Crystal & Space group & Method & Result & expt. \\
\hline
tetragonal ScTi2Al5 & I4/mmm & r2SCAN meta-GGA & cell volume per atom 17 Å³ per atom & - \\
tetragonal HfTiFe2Rh2Al2 & P-4m2 & r2SCAN meta-GGA & cohesive energy with SOC 5.39 eV/atom & - \\
orthorhombic titanium trisulfide (TiS3) & Cmcm & r2SCAN meta-GGA & r2SCAN gap without SOC 0.41 eV & TiS3 (P21/m): band gap 0.9 eV (77 K, photocurrent spectroscopy) \\
trigonal SrZn2P2(0001)/cubic PbS(111) & - & r²SCAN+rVV10 & work of interfacial separation 0.68 J/m^2; shortest nearest-neighbour distance across the interface 2.31 Å; interface dipole Δ 1.05 eV & - \\